Crystal; Space group; Functional; Vibrationally corrected r²SCAN volume at room temperature [Å³ per atom]; experimental value
Hf2ZrGe2; P4/mbm; r2SCAN, at 300 K with vibrations; 19.15; -
ScCuTe₂; No. 156; r2SCAN+rVV10, at 300 K with vibrations; 25.88; -
chalcopyrite copper aluminum diselenide; -; r2SCAN+rVV10, at 300 K with vibrations; 21.55; volume = 21.54 Å³/atom (diffraction)
AlB₂ (aluminum diboride); No. 191; r2SCAN, at 300 K with vibrations; 8.61; -